{"formula": "DySb (NaCl type, Fm-3m, Z = 4)", "source": "experimental", "unit cell volume": "232.9 Å³, or 29.12 Å³ per atom"}
{"formula": "ThNi2B2C (I4/mmm, Z = 2, polycrystal, powder X-ray diffraction)", "source": "experimental", "unit cell volume": "139.5 Å³, or 11.63 Å³ per atom"}
{"formula": "HgBa2CaCu2O6 (Hg-1212, P4/mmm, Z = 1)", "source": "experimental", "unit cell volume": "189 Å³, or 15.75 Å³ per atom"}
{"formula": "C4H7O5N (P212121, 68 atoms per cell, 293 K, diffraction)", "source": "experimental", "unit cell volume": "573.7 Å³, or 8.44 Å³ per atom"}
{"formula": "NaFe3(OH)6(SO4)2 (natrojarosite, R-3m, hexagonal axes, 78 atoms per cell)", "source": "experimental", "unit cell volume": "780.2 Å³, or 10.00 Å³ per atom"}
{"formula": "Rb2CrF6 (cubic, Fm-3m, 36 atoms per cell)", "source": "experimental", "unit cell volume": "615.4 Å³, or 17.10 Å³ per atom"}
{"formula": "Sn4As3 (R-3m, hexagonal axes, 21 atoms per cell, X-ray diffraction)", "source": "experimental", "unit cell volume": "521.3 Å³, or 24.82 Å³ per atom"}
{"formula": "ZnCu2SnSe4 (I-4, 16 atoms per cell, 300 K, powder XRD)", "source": "experimental", "unit cell volume": "368.1 Å³, or 23.01 Å³ per atom"}
{"formula": "ZrW2 (MgCu2 type, Fd-3m, 24 atoms per cell)", "source": "experimental", "unit cell volume": "439 Å³, or 18.29 Å³ per atom"}
{"formula": "BaMn2O3 (Immm, 12 atoms per cell, diffraction)", "source": "experimental", "unit cell volume": "170.8 Å³, or 14.23 Å³ per atom"}
{"formula": "RbIO4 (H0_4 type, I41/a, Z = 4)", "source": "experimental", "unit cell volume": "448.4 Å³, or 18.68 Å³ per atom"}
{"formula": "TiSe (NiAs type, P63/mmc, 4 atoms per cell, 298 K)", "source": "experimental", "unit cell volume": "68.56 Å³, or 17.14 Å³ per atom"}
{"formula": "PrGa2 (AlB2 type, P6/mmm, 3 atoms per cell, X-ray powder diffraction)", "source": "experimental", "unit cell volume": "68.09 Å³, or 22.70 Å³ per atom"}
{"formula": "HoPO4 (xenotime, I41/amd, 24 atoms per cell, single crystal, single-crystal X-ray diffraction)", "source": "experimental", "unit cell volume": "284.6 Å³, or 11.86 Å³ per atom"}
{"formula": "Gd(GeRu)2 (I4/mmm, Z = 2, single crystal, 300 K, single-crystal X-ray diffraction)", "source": "experimental", "unit cell volume": "176.9 Å³, or 17.69 Å³ per atom"}
{"formula": "LaAlH6 (R-3m, hexagonal axes, Z = 3, synchrotron powder XRD)", "source": "experimental", "unit cell volume": "232.5 Å³, or 9.69 Å³ per atom"}
{"formula": "LuBRh3 (Pm-3m, Z = 1, diffraction)", "source": "experimental", "unit cell volume": "69.93 Å³, or 13.99 Å³ per atom"}
{"formula": "Cs4PbBr6 (R-3c, hexagonal axes, 66 atoms per cell, 293 K, diffraction)", "source": "experimental", "unit cell volume": "2821 Å³, or 42.74 Å³ per atom"}
{"formula": "EuNi5 (P6/mmm, Z = 1, experimental value quoted from Buschow)", "source": "experimental", "unit cell volume": "82.82 Å³, or 13.80 Å³ per atom"}
{"formula": "H3C3S2NO (P21/c, Z = 4, 173 K, diffraction)", "source": "experimental", "unit cell volume": "524.5 Å³, or 13.11 Å³ per atom"}
{"formula": "FeSc2S4 (spinel, Fd-3m, Z = 8)", "source": "experimental", "unit cell volume": "1168 Å³, or 20.85 Å³ per atom"}
{"formula": "Cs3Mo2Cl9 (P63/mmc, 28 atoms per cell, diffraction)", "source": "experimental", "unit cell volume": "822.4 Å³, or 29.37 Å³ per atom"}
{"formula": "TlMnF3 (cubic perovskite, Pm-3m, 5 atoms per cell, 298 K, X-ray diffraction)", "source": "experimental", "unit cell volume": "76.77 Å³, or 15.35 Å³ per atom"}
{"formula": "C3H5O3N2 (C2/c, 104 atoms per cell, 100 K, diffraction)", "source": "experimental", "unit cell volume": "1003 Å³, or 9.65 Å³ per atom"}
{"formula": "H5C5NO (P41212, Z = 4, 295 K, diffraction)", "source": "experimental", "unit cell volume": "437.7 Å³, or 9.12 Å³ per atom"}
{"formula": "MgAg (β', Pm-3m, 2 atoms per cell, powder, 295 K, slightly Ag-rich, 17.34 wt% Mg, X-ray diffraction)", "source": "experimental", "unit cell volume": "36.27 Å³, or 18.14 Å³ per atom"}
{"formula": "K2UO4 (tetragonal, I4/mmm, Z = 2, powder X-ray diffraction)", "source": "experimental", "unit cell volume": "243.2 Å³, or 17.37 Å³ per atom"}
{"formula": "NaLa2OsO6 (P21/c, Z = 2, 294 K, diffraction)", "source": "experimental", "unit cell volume": "267.5 Å³, or 13.38 Å³ per atom"}
{"formula": "Co2GeO4 (spinel, Fd-3m, Z = 8)", "source": "experimental", "unit cell volume": "576.3 Å³, or 10.29 Å³ per atom"}
{"formula": "KMn(BeF3)3 (benitoite type, P-6c2, Z = 2, X-ray powder diffraction)", "source": "experimental", "unit cell volume": "375.1 Å³, or 13.40 Å³ per atom"}
{"formula": "CuC5O2N3H5I (P21/c, 68 atoms per cell, 296 K, diffraction)", "source": "experimental", "unit cell volume": "867.7 Å³, or 12.76 Å³ per atom"}
{"formula": "NaAuS4O14 (P21/c, 40 atoms per cell, 153 K, diffraction)", "source": "experimental", "unit cell volume": "571.3 Å³, or 14.28 Å³ per atom"}